First-principles data

| compound | symmetry | system | lab value | method | remark | net moment [μB/atom] |
|---|---|---|---|---|---|---|
| yttrium silicide Y4Si3 | I-43d | - | - | DFT (r2SCAN) | - | 0.0 |
| molybdenum manganese tin carbide Mo3MnSn2C2 | P3m1 | at the lattice parameters of Mo3MnGa2C2 | - | BEEF-vdW | - | 0.1 |
| hafnium titanium vanadium selenide HfTiVSe6 | Cm | +3% axial strain in the [010] direction | - | BEEF-vdW | - | 0.1 |
| Ti-Nb-Fe compound Ti5NbFe4 | R-3m | - | - | revTPSS | - | 0.0 |
| AlBa2BiSe2Te3 | Cmc2_1 | - | - | DFT (r2SCAN) | - | 0.0 |
| manganese tin fluoride MnSn2F6 | C2/c | - | - | r²SCAN+U+rVV10 | - | 0.6 |
| cesium manganese aluminum telluride Cs2MnAlTe4 | Fddd | - | - | r²SCAN+rVV10 | - | 0.0 |
| indium zinc vanadium fluoride InZnVF6 | P312 | ferromagnetic | - | hybrid DFT (HSE06) | - | 0.2 |
| AlCr3MnSe8Zn | R3m | - | - | DFT (LDA) | - | 1.0 |
| iron rhodium boride FeRh6B3 | Cm | - | FeRh6B3 (alloy, P63mc): saturation moment per atom = 0.36 μB (magnetisation measurement) | DFT (r2SCAN) | - | 0.5 |
| lithium lead neptunium selenide Li2PbNpSe4 | P2/m | - | - | DFT (r2SCAN) | - | 0.0 |
| tungsten manganese silicide W4MnSi3 | I4/mcm | - | - | DFT (r2SCAN) | - | 0.0 |
| ZnFeGaO4 | Imma | - | - | r²SCAN+U | - | 0.0 |
| zirconium tin oxide ZrSnO4 | Pmn2_1 | - | - | DFT (r2SCAN) | - | 0.0 |
| lithium vanadium oxide Li6V5O12 | P1 | - | - | r²SCAN+U | - | 0.3 |
| double perovskite Ba2CoO6W | - | - | saturation moment per atom = 0.21 μB (in a saturating field, 1.6 K, pulsed-field magnetization) | r²SCAN+U | - | 0.0 |
| chromium zirconium selenide Cr4ZrSe8 | P-3m1 | (0001) plane strained biaxially by +2.25% | - | DFT (r2SCAN) | - | 0.9 |
| Mn-Pd-Au compound Mn2Pd3Au6 | C2/m | (001) surface plane, 9.8 Å thin film | - | DFT (r2SCAN) | - | 0.9 |
| Ti-Mn-Fe-Pt compound TiMnFePt | F-43m | (001) plane strained biaxially by +0.75% | - | DFT (r2SCAN) | doubtful | 1.3 |
| Mn-Ru-Ga compound MnRu3Ga4 | R-3m | - | - | DFT (r2SCAN) | - | 0.4 |
| rubidium gallium hydride RbGaH3 | P-1 | - | - | DFT (r2SCAN) | - | 0.0 |
| iridium indium oxide Ir2InO6 | P-31m | - | - | HISS | doubtful: the cell's symmetry or starting geometry may have kept it from a lower structure | 0.3 |
| FeGeS2 | Pmn2_1 | - | - | r²SCAN+rVV10 | - | 0.0 |
| NiPt3 | Imm2 | - | - | DFT (r2SCAN) | - | 0.5 |